CoMn$_{2}$F$_{6}$ [C2/m]; r2SCAN+U; cell volume per atom 11.8 Å3/atom
TiNiSi$_{2}$(100) surface [Pmn2$_{1}$], 7.6 Å film; r2SCAN+rVV10; D(E) averaged from about 0.2 eV below to about 0.2 eV above E$_{F}$ 0.423 states/eV per atom
BaAu2O4 [I41/a]; r2SCAN+rVV10; calculated smallest valence-to-conduction band separation at the same k-point 1.92 eV
rock-salt InN(001) surface, 11.6 Å film; r²SCAN; calculated band-gap energy 0.00 eV; vs experimental value: bulk InN (P63mc): band gap = 0.67 eV
NbW [Cmmm]; r²SCAN; ω$_{p}$,min over all directions 5.29 eV; largest principal plasma frequency 7.70 eV; root-mean-square band velocity at E$_{F}$ 6.69 10⁵ m/s; resistivity–MFP product 7.9 10⁻¹⁶ Ω m²; ρλ figure of merit along the optimum axis 5.9 10⁻¹⁶ Ω m²; product of bulk resistivity and mean free path along the least favourable axis 13.7 10⁻¹⁶ Ω m²
AlZrC$_{2}$ [R$\bar{3}$m]; PET-OMat-S (machine-learned potential); elastic tensor component C$_{44}$ 33.79 GPa; Poisson's ratio (Hill) 0.335; aggregate compressional wave velocity V$_{P}$ 7.207 km s⁻¹; shear sound speed (polycrystalline) 3.591 km s⁻¹; Debye temperature (elastic) 531.3 K
CaHfO3 [R3c]; r²SCAN; cell volume per atom 13.0 Å3/atom
Ta$_{2}$VWN$_{6}$ [Pmm2]; r²SCAN; shear modulus G 183 GPa; Young's modulus 464 GPa
Ca$_{2}$V$_{3}$O$_{5}$ [P4$_{2}$]; GGA-PBEsol; cell volume per atom 10.7 Å3/atom
tetragonal GeP [I4mm]; r²SCAN; smallest principal value of the phonon-limited resistivity tensor at 300 K 4.55 μΩ cm; ratio of the resistivity along the least conductive direction to that along the most conductive 7.84; ρ$_{ph}$(77 K) from Ziman's formula with r2SCAN 0.68 μΩ cm; phonon-limited temperature coefficient of resistivity α (r2SCAN, 300 K) 0.389 % per K; r2SCAN Drude scattering time τ at 300 K 11.2 fs; r2SCAN plasma frequency 8.24 eV
MnVF$_{6}$ [R$\bar{3}$]; r²SCAN; calculated density 3.54 g/cm³; signed distance to the hull of all other phases (positive above) -19 meV atom⁻¹
AcPO4 [Cmcm]; HSE; calculated smallest valence-to-conduction band separation at the same k-point 7.14 eV
defect chalcopyrite CdGa$_{2}$Te$_{4}$; PBE+D4; cell volume per atom 31.7 Å3/atom; vs experimental value: volume = 31.32 Å³/atom (diffraction)
RbCaAs [P4/nmm]; HSE; calculated smallest direct gap 2.395 eV
K$_{6}$ZnS$_{4}$ [P6$_{3}$mc]; r2SCAN+rVV10; calculated band-gap energy 2.29 eV
Cs$_{2}$BeMn$_{2}$Se$_{4}$ [P4$_{2}$/mcm]; r2SCAN+rVV10; largest local moment 4.17 μ_B; magnetization 0.00 T; energy of the lowest non-ferromagnetic order relative to the ferromagnetic state -109.4 meV per magnetic atom
B$_{2}$AsSb [P$\bar{4}$m2]; r²SCAN; unit-cell parameter a 3.549 angstrom; unit-cell edge length c 5.044 angstrom; calculated density 5.706 g/cm³; mean NN distance 2.149 angstrom
Hf$_{3}$S$_{5}$Te [R3], 2D sheet, 2 layers; PBE+D3(BJ); cleavage energy E$_{cl}$ 0.38 J/m²
BaSrMgWO$_{6}$ [F$\bar{4}$3m]; r²SCAN; ΔE$_{f}$ -3.00 eV atom⁻¹
Sr$_{2}$ZnP$_{2}$ [I4/mmm]; GGA-PBEsol; cell volume per atom 28.7 Å3/atom
CuUNS [P4/nmm]; r²SCAN (remark: the magnetic order is undecided); largest local moment 1.57 μ_B; magnetization 0.00 T; magnitude of the spin polarisation P at the Fermi energy 0.0 %; energy of the lowest non-ferromagnetic order relative to the ferromagnetic state -1 meV per magnetic atom
As$_{2}$Se$_{3}$ [R$\bar{3}$m], 2D sheet, 1 layer; DFT-LDA; cleavage energy E$_{cl}$ 0.32 J/m²
VZr2N3 [I4/mmm]; GGA-PBEsol (remark: not the ground state); ΔE$_{f}$ -1.58 eV atom⁻¹
HBO$_{2}$ [R$\bar{3}$m]; HSE; net magnetic moment μ 0.00 μB per atom